Pt3Zn2(10-11) surface in No. 166, 9.7 Å slab
functional: r2SCAN+SOC
remark: doubtful: it includes the strain energy of another functional's geometry
surface energy per unit area: 1.73 J/m^2

65.4ZnO–13.6In2O3–9.9Ga2O3–11.1SnO2 glass (mol%)
functional: r2SCAN+rVV10
remark: a learned potential made the glass
isochoric specific heat capacity from harmonic phonons at 100 K: 0.202 kJ/(kg K)
isochoric specific heat capacity from harmonic phonons at 150 K: 0.290 kJ/(kg K)
isochoric specific heat capacity from harmonic phonons at 200 K: 0.356 kJ/(kg K)
isochoric specific heat capacity from harmonic phonons at 250 K: 0.404 kJ/(kg K)
isochoric specific heat capacity from harmonic phonons at room temperature: 0.439 kJ/(kg K)
isochoric specific heat capacity from harmonic phonons at 400 K: 0.482 kJ/(kg K)

Pt2SbSn in No. 59, pH: 7, window: potential
functional: a Pourbaix diagram (r2SCAN, with tabulated energies of ions and oxides)
ΔG_pbx (pH 7, 1.23 V): 2.45 eV/atom
dissolved plus gaseous atom fraction on an O- and H-free basis (pH = 7, E = 1.23 V): 25 %
PBR based on oxygen-containing solid products (pH 7, 1.23 V): 1.2
lower bound of the Pourbaix stability window at pH 7: -0.74 V
upper edge of the electrochemical stability window in pH 7 aqueous electrolyte: 0.15 V

B4 OZn
functional: AFQMC on cohesion (with the RPA's size correction)
atomisation energy per atom calculated with AFQMC: 3.82 eV/atom
relative correlation contribution to the cohesive energy: 40 %
expt.: cohesive energy 724 kJ/mol (hexagonal, atomization energy at 0 K)

N8Sc3TaZr4 in No. 166
functional: r2SCAN
Sc 3d PDOS per atom integrated over occupied states: 1.5
Sc 3d-band center vs. EF (occupied states): -4.26 eV
Zr 4d PDOS per atom integrated over occupied states: 2.4
Zr 4d-band center vs. EF (occupied states): -4.37 eV
Ta 5d PDOS per atom integrated over occupied states: 3.1
Ta 5d-band center vs. EF (occupied states): -4.56 eV

O2PoY2 in No. 139
functional: r2SCAN shifted to the HSE06 gap + spin-orbit coupling
computed E_onset − Eg: 0.70 eV
photon energy at which the direct absorption coefficient reaches 10 μm⁻¹: 2.74 eV
α_direct at λ = 589 nm: 4.9 per μm
photovoltaic efficiency limit of a 0.5 μm film from direct optical transitions: 14.0 %

Ba4SrIn5 in P4/mmm
functional: r2SCAN
E_form: -0.53 eV/atom

Li3NaO4Si in No. 88
functional: r2SCAN
effective hole mass parallel to the ab plane: 11 m0
c-axis hole effective mass: 19 m0

MgRu3Sc4 in No. 123
functional: r2SCAN
scandium electric field gradient (Vzz): -1.70 ×10²¹ V/m²
EFG asymmetry parameter η at the Sc site: 0.74
Sc quadrupolar coupling constant CQ (absolute value): 9.04 MHz
highest nuclear quadrupole resonance frequency of scandium: 1.83 MHz
magnesium electric field gradient (Vzz): 0.06 ×10²¹ V/m²
EFG asymmetry parameter η at the Mg site: 0.00

Al2BaCaGa2 in No. 164
functional: r2SCAN
unscreened free-electron (Drude) plasma energy: 2.93 eV
unscreened plasma energy (minimum over polarisation directions): 2.20 eV
first (lowest) plasmon energy: 11.20 eV
plasmonic quality factor −ε1/ε2 at 633 nm: 0.13
solar absorptivity of the opaque material: 51 %
light transmittance τv of a 10 nm layer: 43 %

BaCl4Zn(010) surface in No. 60, terminated by 2 Cl, with Ba beneath, from the bulk band edges
functional: HSE06
CBM depth below vacuum: 2.02 eV

Mn4PbSi3Sr2 in No. 38, in the Sr2Mn4Si3Ge lattice
functional: PBEsol
DOS within ~0.2 eV of EF: 0.528 states/eV per atom
spin polarisation of the electronic states near the Fermi level: 2.56 %
max. atomic spin moment ms: 1.930 μB

Mn7Pd9 in No. 139
functional: r2SCAN
linear thermal expansion coefficient αa at room temperature: 16.7 ×10⁻⁶ K⁻¹
b-axis CTE at room temperature: 16.7 ×10⁻⁶ K⁻¹
lattice thermal expansion coefficient (1/c)(dc/dT) at room temperature: 5.0 ×10⁻⁶ K⁻¹

AuFeO4 in No. 109, absolute temperature 300 K
functional: r2SCAN+U
phonon frequency below which 50% of the heat is carried for a grain size of 100 nm: 97 cm^-1
phonon frequency below which 90% of the heat is carried for a grain size of 100 nm: 186 cm^-1

YZn2 in No. 74
functional: r2SCAN
real permittivity ε′ at 633 nm: -6.2
dielectric loss factor ε″ at 633 nm wavelength: 12

Y5Mg4Ru in P4/mmm
functional: r2SCAN
DOS(EF): 0.78 per eV per atom

θ-Al2O3, N substituting for O paired with F substituting for O
functional: r2SCAN
metastable ε(−1/−2) − Ev: 5.29 eV

CaH6LaNa in No. 143
functional: r2SCAN
upper limit of the phonon spectrum: 1179 cm^-1
maximum longitudinal phonon frequency at the Gamma point: 1167 cm^-1
DOS-weighted average phonon frequency ωav: 609 cm^-1
ΘD from the first moment of the phonon DOS: 1169 K
max. phononic bandgap width: 313 cm^-1
vibrational energy at 0 K: 113.3 meV atom⁻¹

Cl6KMnV in No. 149
functional: r2SCAN+U+rVV10
Mn quadrupolar coupling constant CQ (absolute value): 6.35 MHz
highest nuclear quadrupole resonance frequency of manganese: 1.90 MHz
vanadium electric field gradient (Vzz): 7.58 ×10²¹ V/m²
EFG asymmetry parameter η at the V site: 0.00
V quadrupolar coupling constant CQ (absolute value): 9.53 MHz
highest nuclear quadrupole resonance frequency of vanadium: 2.04 MHz

Pd5Au in C2/m
functional: r2SCAN
Curie point: 268 K
T_MFA: 322 K
TCW: 321 K
energy span of the magnon dispersion: 685 meV

AsCdPSi in No. 9, n-type conduction
functional: r2SCAN + spin-orbit coupling
Seebeck coefficient S at room temperature and doping concentration 1e+18 cm⁻³: -371 μV/K
Seebeck coefficient S at room temperature and doping concentration 1e+19 cm⁻³: -184 μV/K
Seebeck coefficient S at room temperature and doping concentration 1e+20 cm⁻³: -67 μV/K
Seebeck coefficient S at room temperature and doping concentration 1e+21 cm⁻³: -46 μV/K

As4GeHg2Si in No. 121
functional: PET-MAD-S 1.6 (machine-learned potential)
lowest optical phonon frequency at Γ (imaginary shown as negative): 47.29 cm^-1

Sc6GaS4 in Cmcm
functional: r2SCAN
DOS(EF): 0.53 per eV per atom

GdIrOsSi2 in No. 119
functional: r2SCAN
DOS at EF with SOC: 0.32 per eV per atom

Ca2CuGe2(010) surface in No. 12, 6.5 Å slab
functional: PBEsol
average nearest-neighbor distance: 2.664 Å
slab thickness between the outermost nuclei: 4.467 Å
shortest interatomic contact: 2.407 Å

GdMn12 in No. 44
functional: r2SCAN
B0: 66 GPa

Rb2CuAuCl2Br4 in I4/mmm
functional: HLE17
directionally averaged hole effective mass (harmonic mean): 0.469 m0

InAlS2 in C2/m
functional: MS2
remark: doubtful: it includes the strain energy of another functional's geometry
E_form: -0.88 eV/atom

TlVO2(SO4)·3H2O in No. 4
functional: r2SCAN
elastic stiffness constant C11: 143 GPa
elastic stiffness constant C12: 15.7 GPa
elastic stiffness constant C13: 27.0 GPa
elastic stiffness constant C22: 44.3 GPa
elastic stiffness constant C23: 20.7 GPa
elastic stiffness constant C33: 50.6 GPa

BeNaP in No. 187
functional: PET-MAD-S 1.6 (machine-learned potential)
Voigt–Reuss–Hill shear modulus: 41.53 GPa
Young's modulus (Voigt–Reuss–Hill average): 98.31 GPa
elastic stiffness coefficient c11: 186.3 GPa
elastic stiffness coefficient c12: 36.52 GPa
elastic stiffness coefficient c13: 2.55 GPa
elastic stiffness coefficient c33: 72.08 GPa

cation-ordered rock-salt Li3NbO4, Mn substituting for Li, 1/12 substitution
functional: PBEsol
computed largest Eg near the Fermi energy: 1.476 eV
computed E_LUMO − E_HOMO: 0.463 eV

In3La4Ni2 in No. 10
functional: r2SCAN
G: 21.2 GPa
elastic modulus: 56.2 GPa
Poisson's ratio: 0.32
theoretical density: 7.08 g/cm^3
bulk modulus: 51.7 GPa
A^U: 1.0